crystal; space group; method; inverse volume compressibility [GPa]; expt.
Nb₂S₃; P2₁/m; r2SCAN; 85.3; -
Sc2Fe; I4/mmm; r2SCAN; 66.6; -
Ti₄Ir₂In₅; P2/m; r2SCAN; 113; -
Ag₂SbPS₄; Cm; r2SCAN; 20.1; -
La₅Zn₂Te; I4/mcm; r2SCAN; 39.6; -
Ti4AuIn3; P4/mmm; r2SCAN; 107; -
calcite-type aluminum orthoborate; R3̄c; r2SCAN; 221; bulk modulus = 207.2 GPa (synchrotron powder XRD in a diamond anvil cell at room temperature)
SrC₂O₄·H₂O; P1̄; r2SCAN; 22.2; -
β-rubidium carbonate; -; r2SCAN; 16.7; -
Ba2AgGaS4; P21/c; r²SCAN+rVV10; 48.2; -
Sr₂MnNbO₆; I4/m; r²SCAN+U; 156; -
BaMgSiS4; P21/m; r2SCAN; 35.4; -
calcium sulfite; P2₁/c; r2SCAN; 65.3; -
SrWON2; P1; r2SCAN; 146; -
MgZr2Ir9; P4/mmm; r2SCAN; 277; -